[r2SCAN] B2 RuGa: bulk modulus = 227 GPa
[r2SCAN] CdInAsS (space group R3m): bulk modulus = 58 GPa
[r2SCAN] DyCu2P2 (space group P-3m1): bulk modulus = 113 GPa
[r2SCAN] LaGaO3 (space group Imma): bulk modulus = 186 GPa; vs measured: LaGaO3 (Pnma): bulk modulus 172 GPa (isothermal equation of state from diffraction to 2.2 GPa)
[r2SCAN] Sr2BN2I (space group P2_1/m): bulk modulus = 37 GPa
[r2SCAN] BaCeO3 (space group Imma): bulk modulus = 119 GPa
[r2SCAN] CaZn12 (space group I4/mmm): bulk modulus = 82 GPa
[r2SCAN] Hf2PbC (space group P63/mmc): bulk modulus = 134 GPa
[r2SCAN] CrMn4C2 (space group C2/c): bulk modulus = 142 GPa
[r2SCAN+U] CoV2O6 (space group C2/c): bulk modulus = 67 GPa
[r2SCAN] R-Nb2O5 (space group C2/m): bulk modulus = 159 GPa
[r2SCAN] Ca2PN3 (space group Cmce): bulk modulus = 130 GPa
[r2SCAN] ThPt2Si2 (space group P4/nmm): bulk modulus = 181 GPa
[r2SCAN+rVV10] LiCaSb (space group Pnma): bulk modulus = 40 GPa
[r2SCAN] PrCoGa (space group Pnma): bulk modulus = 70 GPa
[r2SCAN] Sr2Ir4InGe3 (space group P-4m2): bulk modulus = 132 GPa
[PBEsol] SrCa2Au3 (space group P4/mmm): bulk modulus = 54 GPa
[r2SCAN] PdSc6S4 (space group Cmcm): bulk modulus = 99 GPa
[PET-MAD-S 1.6 (machine-learned potential)] PdPbF6 (space group R-3m): bulk modulus = 66 GPa
[SevenNet-l3i5 (machine-learned potential)] Pd2AgAl (space group P4/mmm): bulk modulus = 148 GPa
[r2SCAN] MgOsO4 (space group Cmmm): bulk modulus = 168 GPa
[r2SCAN] H2Si2O3 (space group P321): bulk modulus = 9 GPa
[r2SCAN] Ti6CoRh (space group I4/mmm): bulk modulus = 139 GPa
[SevenNet-0 (machine-learned potential)] TaNb3Pd4 (space group I4/mmm): bulk modulus = 198 GPa